the barium tantalum niobium oxide Ba₂TaNbO₆ (space group Fm3̄m) was studied in r²SCAN, where its theoretical band gap equals 0.00 eV.
Li2AgBiSe3 (space group R3m) was studied in r2SCAN+rVV10, where its E_form equals -0.77 eV per atom.
La4Ac2O6Te3 (space group I4/mmm) was studied in r²SCAN, where its net magnetization equals 0.00 μB/atom.
Within DFT-LDA, the Ir-Hg compound IrHg₂ (space group P4/mmm) is found to have a density of states within about 0.2 eV of the Fermi energy of 0.450 states/eV per atom, a VRH shear modulus G of 56.56 GPa, a modulus of elasticity (Hill average) of 149.9 GPa, an elastic constant C11 of 248.4 GPa, an elastic constant C12 of 43.21 GPa and an elastic constant C13 of 114.6 GPa.
elpasolite Cs₂KInF₆ was studied in r²SCAN, where its theoretical band gap equals 6.29 eV.
As measured, CaP2O6 (amorphous) has a refractive index of 1.542 (at 589 nm). Within r2SCAN, of the electrons alone, at long wavelengths, CaP₂O₆ (space group C2/c) is found to have an index of refraction of 1.538 and a birefringence magnitude of 0.024.
In the lab, ZrB2 (P6/mmm) shows a formation enthalpy of -322.59 kJ/mol (298 K). Within r²SCAN, the zirconium boride ZrB₂ (space group Pm3̄m) is found to have an E_form of 0.08 eV per atom.
When TaSe2 (P63/mmc) is measured, the volume is 21.75 Å³/atom (diffraction). Within r²SCAN, TaSe2 (space group C2/m) is found to have a volume of 23.2 Å^3/atom.
LiLaGe (space group P63/mmc) was studied in r²SCAN, where its net magnetization equals 0.00 μB/atom.
Within PBEsol with the coupling to phonons, the barium yttrium telluride BaYTe₂ (space group P6₃/mmc) is found to have a γ of 5.88 mJ/(mol K²).
YCuO3 (space group P63/mmc) was studied in r²SCAN, where its E_form equals -2.23 eV per atom.
Within r2SCAN0, BaClF (space group Pnma) is found to have a theoretical band gap of 8.26 eV.